## Pu4CeCo3 (I4/mcm, No. 140)
PBEsol results
remark: doubtful
volume: 18.5 Å3/atom
experiment: volume = 19.37 Å³/atom (diffraction)

## TlCa3I8 (R-3m, No. 166)
r2SCAN+rVV10 results
volume: 40.4 Å3/atom

## ScTiSi2 (Amm2, No. 38)
r2SCAN results
imaginary dielectric function ε2 (interband only) at 0.5 eV: 33
imaginary dielectric function ε2 (interband only) at 0.75 eV: 32
imaginary dielectric function ε2 (interband only) at 1 eV: 28
imaginary dielectric function ε2 (interband only) at 1.25 eV: 24
imaginary dielectric function ε2 (interband only) at 1.5 eV: 19
imaginary dielectric function ε2 (interband only) at 2 eV: 16

## Cd4ZnO5 (I4, No. 79)
r2SCAN results
electron effective mass in the ab plane: 0.16 mₑ
c-axis electron effective mass: 0.16 mₑ

## RhAg7 (Fm-3m, No. 225)
r2SCAN results
density of states within about 0.4 eV of the Fermi energy: 0.399 states/eV per atom
modulus of rigidity (Hill average): 32.45 GPa
polycrystalline Young's modulus (Hill): 89.19 GPa
elastic constant C11: 173.7 GPa
elastic constant C12: 74.48 GPa
elastic constant C13: 106.8 GPa

## MoSi2-type Au2Al (I4/mmm)
r2SCAN with the RPA's correction results
average vacancy-set energy with RPA correction: 0.60 eV

## Cd4ZnSeTe4 (I-4m2, No. 119), -2.25% (001) biaxial strain, out-of-plane dimension fixed
PET-MAD-S 1.6 (machine-learned potential) results
lowest Γ-point phonon frequency excluding acoustic modes (imaginary reported as negative): 27.48 1/cm

## La4Ru4Si3Ge (I4mm, No. 107)
PET-OMAD-S (machine-learned potential) results
modulus of rigidity (Hill average): 37.51 GPa
polycrystalline Young's modulus (Hill): 97.10 GPa
highest zone-center phonon frequency of the computed cell: 341.6 1/cm
enthalpy of mixing ΔH_mix from the P4/nmm end members LaRuGe and LaRuSi: -0.676 meV per atom
νH: 0.294
polycrystalline longitudinal sound velocity: 4.190 km s⁻¹

## weberite-type Y3TaO7 (C222_1, No. 20)
r2SCAN results
remark: signs depend on the cell's orientation
electronic term of the EO tensor element r41: 0.04 pm/V
electronic term of the EO tensor element r63: 0.03 pm/V
electronic term of the EO tensor element r52: 0.04 pm/V

## Y7Zn3 (Amm2, No. 38)
r2SCAN results
DOS at EF: 1.03 per eV per atom

## CdSbS2Cl (Pnma), Fe on Sb's site
HSE06 results
(−/0) defect level above the top of the valence band: 0.83 eV
(−/0) defect level below the bottom of the conduction band: 1.58 eV

## SrMg4Ni (Pmma, No. 51)
r2SCAN results
CIELAB lightness: 87
a* coordinate in CIELAB color space: -4
CIELAB yellow-blue coordinate b*: -1
chroma (C*ab): 4

## VOF (Pnma)
r2SCAN+U shifted to the HSE06 gap results
refractive index at 589 nm for light polarized along a: 1.96
refractive index along the b axis at 589 nm: 2.06
refractive index along the c axis at 589 nm: 2.15

## NaGe3P3 (Pmc21)
r2SCAN results
position of the strongest Raman peak: 92 1/cm
area % of the strongest Raman peak: 16
Raman scattering efficiency of the most intense mode: 1400 ×10⁻⁹ per cm per sr
total Raman scattering efficiency: 8800 ×10⁻⁹ per cm per sr
average ion-clamped dielectric constant: 8.40

## SrTaSbO6 (P-31c, No. 163)
r2SCAN results
Frohlich parameter (hole): 7.4
Frohlich parameter (electron): 3.5

## HfZr4C4 (I4/m, No. 87)
r2SCAN results
bulk modulus: 191 GPa